Simulation summary

r2SCAN predicts that ScNiRhAu (Pmmm) has a G of 78.7 GPa, a Young's modulus of elasticity of 205 GPa, a Poisson ratio of 0.30, a density ρ of 11.2 g/cm³, an incompressibility K of 171 GPa and an A^U of 0.43. r2SCAN predicts that Ta3NbVN5 (P3m1) has a V/N of 10.4 Å³/atom. r2SCAN gives tetragonal SrRh₄Zn₈ (I4/mmm, no. 139) a spectral extent of optical hyperbolicity of 0.00 eV and an average interband contribution to Im(ε) in the 800–2500 nm range of 29. PBEsol gives the Hg_Al defect in tetragonal FeCoAl₂ (P4/mmm, no. 123) (under +2.25% of biaxial strain in the (001) plane, 5% Hg) a density of electronic states g(E) within roughly 0.4 eV on either side of the Fermi level of 0.832 states/eV per atom, a DOS spin polarization near EF of -37.07 %, a net μ_spin per cell of 5.768 μ_B and a largest local magnetic moment (spin contribution) of 0.894 μ_B. HSE06 gives a nearest-neighbor Sc_Si–Cᵢ pair in 4H-SiC (P6₃mc, no. 186) a total magnetisation (charge state +1) of 0 μ_B, a total magnetisation (charge state 0) of 1 μ_B, a total magnetisation (charge state -1) of 0 μ_B and a total magnetisation (charge state -2) of 1 μ_B. r2SCAN+rVV10 gives the (12-38) surface of Nb6MoRu (R-3m) a surface energy per unit area of 3.05 J m⁻². r2SCAN predicts that the orthorhombic CaMg₂Ag(001) surface (Cmcm, no. 63) (Mg-terminated, with CaAg beneath) has an average surface stress (fxx + fyy)/2 (positive in tension) of 0.3 N/m. r2SCAN+rVV10 gives cubic Zr₆RuCl₁₅ (Im-3m, no. 229) a V/N of 24.7 Å³/atom. r2SCAN+U predicts that MnSc3O7 (P21) has an electron effective mass of 22.00 mₑ. r2SCAN+U gives rhombohedral In₂AlMoO₆ (R3, no. 146) a specific heat at constant volume at 298 K of 0.419 J g⁻¹ K⁻¹. As measured, CoCO3 (R-3c) has a bulk modulus of 125 GPa (calcite structure, powder, 300 K, high-pressure energy-dispersive XRD). r2SCAN+U predicts that CoCO3 (R-3c) has a dω/dP of the highest-frequency phonon of 4.0 cm-1/GPa, a mode Grüneisen parameter of the highest-frequency phonon of 0.36, a lowest Grüneisen parameter among modes from 50 cm-1 upward of -0.04 and a B0 of 128 GPa. r2SCAN+U+rVV10 predicts that Cs2CrBrCl5 (Fmm2) has a net magnetic moment μ of 0.22 Bohr magnetons per atom. HSE06+SOC predicts that orthorhombic Y₃WB₇ (Cmcm, no. 63) has a S_undoped(300 K) of -28 μV/K, a S_undoped(600 K) of -15 μV/K and a S_undoped(900 K) of -11 μV/K. MS0 predicts that the Zr_V defect (next to 4 Al, 1 Mn and 9 V) in tetragonal V₄MnAl (P4/mmm, no. 123) (1 in 16) has a density of electronic states g(E) within roughly 0.4 eV on either side of the Fermi level of 1.010 states/eV per atom. r2SCAN gives Al4BSb5 (Imm2) a V/N of 27.0 Å³/atom. r2SCAN+U gives tetragonal PdCrTaO₆ (P4₂nm, no. 102) a net magnetic moment μ of 0.00 Bohr magnetons per atom. r2SCAN+SOC predicts that MoCr2Pt9 (P4/mmm) has an orbital contribution to the Cr magnetic moment with spins oriented along the c axis of 0.110 μ_B and a chromium orbital moment m_orb for S ∥ a of 0.109 μ_B. r2SCAN predicts that orthorhombic CrCoNi₆ (Amm2, no. 38) has a (ρλ)_max (worst transport axis) of 11.3 ×10⁻¹⁶ Ω m² and a spin polarization of the current of 3 %. r2SCAN predicts that cubic SrMg₂₂Zn₆ (Fm-3m, no. 225) has a bare plasma frequency ωpl of 4.69 eV, a Fermi-surface rms average of vF of 6.68 ×10⁵ m/s and a bulk resistivity × electron mean free path of 16.8 ×10⁻¹⁶ Ω m². r2SCAN gives La2Rh4Ga3Ge (P-4m2) an ε1 at 633 nm of -0.81 and an imaginary permittivity ε″ at 633 nm of 19. an optimally tuned hybrid (PBE-based, with a spin-orbit correction) predicts that tetragonal InPO₄ (I4₁/amd, no. 141) has a calculated Eg^dir − Eg (optimally tuned hybrid) of 0.00 eV. r2SCAN gives a random alloy of V3Si0.75Sn0.25 (Pm-3n) an E_mix of 14.3 meV atom⁻¹, a symmetric Margules parameter W of 0.305 eV per shared site, a net spin magnetic moment per atom of 0.00 Bohr magnetons per atom, a density ρ of 6.32 g/cm³ and a unit-cell volume increase over the Vegard value of -1.1 %. r2SCAN gives orthorhombic Sr₆PdAu₂ (Pnnm, no. 58) a Fermi-level DOS projected onto Sr 4d orbitals (per eV per Sr atom) of 0.35, a Fermi-level DOS projected onto Pd 4d orbitals (per eV per Pd atom) of 0.029 and a Fermi-level DOS projected onto Au 5d orbitals (per eV per Au atom) of 0.010. r2SCAN+rVV10 predicts that Y8Si3Te4S (R-3m) has a (ρλ)_max (worst transport axis) of 37.2 ×10⁻¹⁶ Ω m². r2SCAN predicts that TiRhPdCu (F-43m) has a V/N of 13.8 Å³/atom. r2SCAN predicts that orthorhombic Ca₅Ga₆ (Cmmm, no. 65) has a spectral extent of optical hyperbolicity of 0.00 eV and an average interband contribution to Im(ε) in the 800–2500 nm range of 18. r2SCAN gives Li7TaO6 (R3) (-2.25% biaxial strain in the (11-20) plane) a lowest ω_opt(Γ) (< 0 if imaginary) of 182.0 cm⁻¹, an average high-frequency dielectric constant of 3.245 and a n∞ (orientational average) of 1.802. r2SCAN predicts that tetragonal NbV₂Ga (P4/mmm, no. 123) has a logarithmic volume derivative of the magnetic moment of 1.99 and an incompressibility K of 138 GPa. r2SCAN+rVV10 gives hexagonal Cs₅AuP₂ (P6₃/mmc, no. 194) an E above hull of 5 meV atom⁻¹, an E_coh per atom of 2.34 eV/atom, a density ρ of 4.87 g/cm³ and a formation enthalpy with spin-orbit coupling of -0.491 eV/atom. r2SCAN predicts that hexagonal BaMgGeO₄ (P6₃, no. 173) has a formation enthalpy of -2.62 eV/atom. r2SCAN gives Mg4P6ON12 (I-43m) (remark: signs depend on the cell's orientation) an EO coefficient r41 of -1.21 pm/V. r2SCAN shifted to the HSE06 gap gives tetragonal AgCuF₄ (I4/mcm, no. 140) a calculated E_onset − Eg of 0.12 eV, a photon energy hν at the 10 per micron onset of direct absorption of 1.35 eV, an α_direct at λ = 589 nm of 57 per μm and an ideal solar conversion efficiency of a 0.5 micron thick PV cell without phonon-assisted absorption of 28.8 %.